First-principles data

We ran DFT (r2SCAN) on tetragonal ScBa2O3F [I4mm, No. 107] and found that its highest polar LO phonon frequency is 601 cm-1.
We ran DFT (r2SCAN) on orthorhombic Zn2Hg2SnS5 [C2221, No. 20] (remark: doubtful) and found that its direction-averaged hole mass mh (harmonic mean) is 0.915 mₑ.
We ran DFT (PBEsol) on SnGe2Si2 [Imm2] and found that its volume per atom is 23.7 Å³/atom.
We ran DFT (r2SCAN) on Ca2MgRuO6 [P21/c] (at 600 K) and found that its a-axis κph within one 100 nm crystallite is 2.3 W m⁻¹ K⁻¹, its κL along b in a single 100 nm grain is 2.3 W m⁻¹ K⁻¹ and its κL along c in a single 100 nm grain is 2.6 W m⁻¹ K⁻¹.
When trigonal TaSnTiSe6 [P3m1, No. 156] (+2% isotropic strain within the (10-10) plane) is calculated with r2SCAN+D3(BJ), the c is 18.87 Å, the crystallographic density Dx is 6.266 g/cm^3, the average nearest-neighbor distance is 2.610 Å, the minimum distance from Ta to its nearest neighbors is 2.614 Å, the longest Ta bond length in the first coordination shell is 2.631 Å and the ε⊥ (normal to the (10-10) plane) is -0.653 %.
When tetragonal CuTa2 [I4/mmm, No. 139] is calculated with DFT (r2SCAN), the λ at the reflectance dip is 490 nm and the reflectivity at the dip is 51 %.
We ran r2SCAN+SOC on the point defect V_Cu^× in monoclinic ZrCu2Sr2Se5 [C2/m, No. 12] (30-atom supercell, referenced to the pure elements) (remark: doubtful: it includes the strain energy of another functional's geometry) and found that its defect formation enthalpy ΔHf is 0.54 eV.
We ran DFT (r2SCAN) on tetragonal AlSr3O4F [I4/mcm, No. 140] and found that its highest polar LO phonon frequency is 824 cm-1.
When tetragonal Rh2PrB2C [I4/mmm, No. 139] is calculated with DFT (r2SCAN), the intensity reflection coefficient at 450 nm is 52 %, the intensity reflection coefficient at 550 nm is 49 %, the intensity reflection coefficient at 633 nm is 48 % and the intensity reflection coefficient at 650 nm is 48 %.
When Ca3Zn9In2 [Immm] is calculated with DFT (r2SCAN), the imaginary part of the dielectric constant due to interband transitions at 0.5 eV is 83, the imaginary part of the dielectric constant due to interband transitions at 0.75 eV is 62, the imaginary part of the dielectric constant due to interband transitions at 1 eV is 48, the imaginary part of the dielectric constant due to interband transitions at 1.25 eV is 36, the imaginary part of the dielectric constant due to interband transitions at 1.5 eV is 30 and the imaginary part of the dielectric constant due to interband transitions at 2 eV is 21.
When AgIrSbO6 [P-31c] is calculated with hybrid DFT (HSE06), the calculated minimum vertical gap between the valence and conduction bands is 0.45 eV.
When Mg4ScAg3 [Im-3m] is calculated with DFT (PBEsol), the volume per atom is 19.0 Å³/atom.
We ran DFT (LDA) on the point defect Hf_Ti in L21 AlCu2Ti (site fraction 1/8) and found that its DOS near EF (about ±0.4 eV) is 0.439 states/eV per atom.
When orthorhombic MgSrBaS3 [Pnma, No. 62] is calculated with r2SCAN+rVV10 shifted to the HSE06 gap, the threshold energy for direct absorption of 1 per micrometer is 3.83 eV, the calculated energy difference ΔE (absorption onset minus band gap) is 0.41 eV, the threshold energy for direct absorption of 10 per micrometer is 4.41 eV, the direct absorption coefficient at 589 nm is 0.00 per μm and the theoretical maximum power conversion efficiency of a 0.5 μm thick solar cell from direct absorption is 0.3 %.
When BaCuSO [Pmmm] (+1.5% uniaxial strain along [001]) is calculated with DFT (r2SCAN), the longest S bond length in the first coordination shell is 2.172 Å.
We ran PBEsol+D3(BJ) on monoclinic Zn2CdMgTe3S [Cm, No. 8] and found that its electron band mass is 0.13 mₑ.
We ran r2SCAN with HSE06 band edges on the point defect V_Tl in orthorhombic AlTlSiO4 [Pnma, No. 62] (remark: further charges may be stable) and found that its no-phonon line energy for electron trapping by the defect in charge state 0 is 3.53 eV, its Franck-Condon shift dFC for capture of an electron by a center of charge 0 is 1.28 eV, its mean phonon energy of the q → q − 1 electron-capture transition with q = 0 is 76 meV, its classical barrier height Eb for radiationless electron capture at defect charge 0 is 0.99 eV, its PL band maximum ħω_max for radiative capture of a CBM electron in charge state 0 is 2.25 eV and its free-to-bound emission linewidth at 300 K (electron capture in charge state 0) is 0.77 eV.
We ran DFT (r2SCAN) on monoclinic Al2ZnAg [P2/m, No. 10] and found that its width of the hyperbolic region is 0.00 eV and its mean imaginary part of the interband dielectric function from 800 to 2500 nm is 47.
We ran DFT (r2SCAN) on trigonal AgKSiF6 [P312, No. 149] (lattice parameters set to RbAgSiF6 values) and found that its softest optical mode frequency at q = 0 (negative if unstable) is 17.35 cm-1, its orientationally averaged electronic relative permittivity εr,∞ is 1.864, its direction-averaged n(0) is 1.365 and its birefringence Δn (ne − no) is -0.048.
We ran DFT (r2SCAN) on tetragonal Pd5ZrSi [P4/mmm, No. 123] and found that its square root of the Fermi-surface average of v_F² is 4.64 10⁵ m/s, its intraband plasma frequency for a-axis polarisation is 3.01 eV, its plasma frequency ωp along b is 3.01 eV and its ωp,c is 2.76 eV.
We ran DFT (r2SCAN) on Ni2PtCu [I4/mmm] and found that its nearest-neighbour bond length d(Ni–Cu) is 2.57 Å and its nearest-neighbour bond length d(Ni–Pt) is 2.57 Å.
When tetragonal La5AsTe4 [I4/mmm, No. 139] is calculated with DFT (r2SCAN), the λ is 0.37, the relative contribution of the three lowest phonon branches to λ is 19 %, the superconducting critical temperature Tc is 0.00 K, the anisotropic superconducting transition temperature is 0.12 K, the electronic heat capacity coefficient renormalised by electron-phonon coupling is 18 mJ/(K² mol of formula units) and the N_↑(EF) + N_↓(EF) is 0.57 per eV per atom.
We ran DFT (r2SCAN) on a nearest-neighbor Cl_Se–V_Se pair in 2H-tungsten diselenide and found that its Eb for Cl_Se^• + V_Se^× → (Cl_Se–V_Se)^• (energy released on pairing) is 0.14 eV and its Eb for Cl_Se^• + V_Se′ → (Cl_Se–V_Se)^× (energy released on pairing) is 0.65 eV.
We ran DFT (r2SCAN) on tetragonal MoLu2O6 [I-42m, No. 121] (remark: signs depend on the cell's orientation) and found that its linear electrooptic coefficient r63 (electronic only) is -0.44 pm/V and its linear electrooptic coefficient r41 (electronic only) is -0.45 pm/V.
We ran a dielectric-dependent hybrid+SOC on the β-Ga2O3–β-(AlxGa1−x)2O3 (x = 0.375) heterointerface on a (−201) β-Ga2O3 substrate and found that its conduction band lineup (β-Al0.75Ga1.25O3 measured from β-Ga2O3) is 0.594 eV, its calculated band gap of β-Ga2O3 is 5.05 eV and its calculated band gap of β-Al0.75Ga1.25O3 is 5.73 eV.
When chalcopyrite cadmium germanium phosphide [I-42d, No. 122] is calculated with PET-MAD-S 1.6 (machine-learned potential), the volume per atom is 22.5 Å³/atom. Experiment gives it a volume of 22.15 Å³/atom (diffraction).
When orthorhombic CaNaRb2Cl5 [Cmcm, No. 63] is calculated with r2SCAN+rVV10, the volume per atom is 28.1 Å³/atom.
When Al on Hf's site in HfTiO4 [I41/a] is calculated with r2SCAN with HSE06 band edges, the no. of unpaired electrons for defect charge +1 is 0.00, the no. of unpaired electrons for defect charge 0 is 1 and the no. of unpaired electrons for defect charge -1 is 0.00.
When orthorhombic Ta3HfB4 [Pmm2, No. 25] is calculated with DFT (r2SCAN), the modulus of rigidity (G) is 212 GPa, the tensile modulus is 504 GPa, the Poisson's ratio (μ) is 0.19, the crystallographic density Dx is 13.7 g/cm^3, the incompressibility K is 271 GPa and the Ranganathan–Ostoja-Starzewski anisotropy index is 0.13.
We ran DFT (r2SCAN) on rhombohedral KPtF6 (potassium hexafluoroplatinate(V)) [R-3, No. 148] and found that its volume per atom is 14.3 Å³/atom.
We ran DFT (r2SCAN) on the (103) surface of tetragonal Bi2Ba3O7 [I4/mmm, No. 139] (a half-occupied layer of Ba termination above O) and found that its average surface energy is 0.72 J m-2 and its average of the principal surface stresses (mean of both faces, tension positive) is 0.7 N/m.
When Li4Sr3SnGeN6 [Cm] is calculated with DFT (PBEsol), the formation enthalpy is -0.59 eV per atom.